PBEsol gives Cd3S2Se [P63mc] (at 2 GPa) a volume of 24.9 Å³/atom.

r2SCAN predicts that Fe6Ni5Zn [Cmmm] has a magnetic moment of 1.69 μB/atom.

r2SCAN gives TiRhPd2 [P4/mmm] an interband ε2 (3 eV) of 26 and an interband ε2 (5 eV) of 6.0.

PBEsol predicts that a neutral vacant Cd site in Cd2Pb2Se5Sn [No. 12] (30-atom cell) has a theoretical widest gap near the Fermi level of 0.498 eV and a theoretical gap between filled and empty levels of 0.000 eV.

r2SCAN with HSE06 band edges predicts that a substitutional Ga impurity at the Si site in hexagonal tungsten disilicide (in the growth that favours it most) (remark: Its formation energy is below zero at every Fermi level, so either the crystal takes up this defect in bulk, or a competing phase that would limit it isn't listed) has a formation energy with Fermi level at valence band top (charge 0) of -0.14 eV and a formation energy with Fermi level at valence band top (charge -1) of -0.14 eV.

OFR2 predicts that FeCoAs4 [P2/m] (remark: doubtful: the average over energy may be far from the value at the Fermi level itself, and can even change the other way) has a density of states within about 0.4 eV of the Fermi level of 0.296 states/eV per atom.

r2SCAN+U predicts that BaFe2O14P4 [No. 15] has a bulk over shear modulus of 1.33, a longitudinal sound speed of 5.81 km/s, a transverse sound speed of 3.56 km/s, a mean sound speed of 3.93 km/s, a Debye temperature of 503 K and a minimum lattice thermal conductivity of 1.3 W/(m K).

r2SCAN gives the (110) face of CdN2Si [No. 33] (outermost layer CdN, subsurface Cd) a surface energy of 2.09 J/m2.

r2SCAN gives Ni5Pr12Tl [No. 71] a formation energy of -0.23 eV/atom.

r2SCAN+rVV10 with HSE06 band edges gives cubic GaSb(100)/cubic InAs(100), fit 3 a valence offset (film less substrate) of 0.57 eV. As measured, the interface of GaSb with InAs has a valence band offset of 0.5 eV (GaSb's edge is the higher).

r2SCAN+rVV10 gives Br5Cs2Rb3 [No. 12] an energy above hull of 54 meV/atom, a cohesive energy of 3.11 eV/atom and a density of 3.55 g/cm³.

r2SCAN gives Sr2NiGa5Si [Ama2] a magnetic moment of 0.00 μB/atom.

r2SCAN predicts that NbMoGe4 [C2/m] has an elastic constant (C46) of -2.4 GPa.

r2SCAN predicts that CuGe3Ni5 [No. 193] has a mean Bader charge (Ni) of -0.09 e, a mean Bader charge (Cu) of 0.10 e and a mean Bader charge (Ge) of 0.12 e.

HSE06+SOC gives holes in Y2Cu2O2TeSe [P4mm] a highest power factor over relaxation time (300 K) of 38 ×10¹⁰ W/(m K² s), a highest power factor over relaxation time (600 K) of 73 ×10¹⁰ W/(m K² s) and a highest power factor over relaxation time (900 K) of 95 ×10¹⁰ W/(m K² s).

r2SCAN+rVV10 predicts that As4In2MgSn [No. 121] (remark: without LO-TO splitting) has a highest zone-center phonon of 296 cm-1.

r2SCAN+U predicts that chromium tantalate (CrTaO4) [No. 13] has an elastic constant (C46) of 19.7 GPa.

r2SCAN+rVV10 gives Hg2MgS3 [No. 36] a mean phonon frequency (Mg) of 259 cm-1, a mean phonon frequency (Hg) of 56 cm-1 and a mean phonon frequency (S) of 240 cm-1.

HSE06+D3(BJ) gives Ga2InSeTe2 [No. 8] (+1.5% biaxial strain in the (001) plane) a theoretical band gap of 1.54 eV.

LDA predicts that Li3TaO4 [C2/m] (+2% biaxial strain in the (001) plane) has a theoretical smallest direct gap of 2.844 eV. Measurements on unstrained Li3TaO4 (alloy, Fm-3m) find a smallest direct gap of 4.95 eV (diffuse reflectance).

r2SCAN+rVV10 predicts that MnHfSe4 [P2/m] has an exfoliation energy of 19.9 meV/Å², an exfoliation energy of 76 meV/atom, a layer work function of 5.47 eV, a layer thickness between outermost nuclei of 3.10 Å and a layer spacing in the crystal of 6.07 Å.

r2SCAN+rVV10 gives TeY2 [No. 139] a ratio of the second-greatest to the greatest of the three principal plasma energies of 1 and a share of sunlight that a flat surface absorbs of 48 %.

r2SCAN+rVV10 predicts that a neutral vacant Ba site in Ba3P3Sn [No. 14] (site 4e at 0.23 0.57 0.2, Ba-rich) has a formation energy of 3.57 eV.

r2SCAN+U shifted to the HSE06 gap gives Na2NiO3 [Fddd] a refractive index at long wavelengths of 2.46, an electronic permittivity of 6.07, a refractive index at 589 nm of 2.79, a birefringence at long wavelengths of 0.202, a birefringence at 589 nm of 0.289 and an onset of direct absorption at 1 per μm of 2.73 eV.

HSE06, corrected for spin-orbit coupling gives magnesium antimonide (Mg3Sb2) [No. 164] a formation energy of -0.48 eV/atom. When it is measured, the formation enthalpy is -68.1 kcal/mol, or -0.591 eV/atom.

r2SCAN+rVV10 gives InOAt [Pmmn] an electron mass (along a) of 0.11 m_e, an electron mass (along c) of 0.15 m_e and an electron mass (along b) of 0.20 m_e.

HSE06 predicts that Ba3GaSn3 [No. 12] has a theoretical band gap of 0.00 eV.

HSE06 gives a substitutional Pb impurity at the Ga site in InGaZnO4 glass (mean over sites) (remark: this method failed its lab check; a learned potential made the glass) an effective correlation energy U (charge 0) of -0.54 eV.

PET-OMat-S (machine-learned potential) gives MnFe2Pd4Ni5 [P4/mmm] a formation energy of -0.08 eV/atom.

r2SCAN predicts that MgAgAs-type ErPtSb has a mean on site force constant (Er) of 158 N/m, a mean on site force constant (Pt) of 116 N/m and a mean on site force constant (Sb) of 140 N/m.

r2SCAN gives GaMnNi2 [No. 225] (remark: elastically unstable) a density of 8.37 g/cm³. When it is measured, the density is 8.22 g/cm³ (L2_1, single crystal, X-ray density from cell with a = 5.805 A, X-ray diffraction).

r2SCAN+rVV10 gives In12.7Sn11.4W6Si3.3O66.6 glass (remark: a learned potential made the glass; this method failed its lab check; its conductivities tend to be low) a Allen-Feldman thermal conductivity at 300 K of 0.633 W/(m K) and a thermal diffusivity at 300 K of 0.274 mm²/s.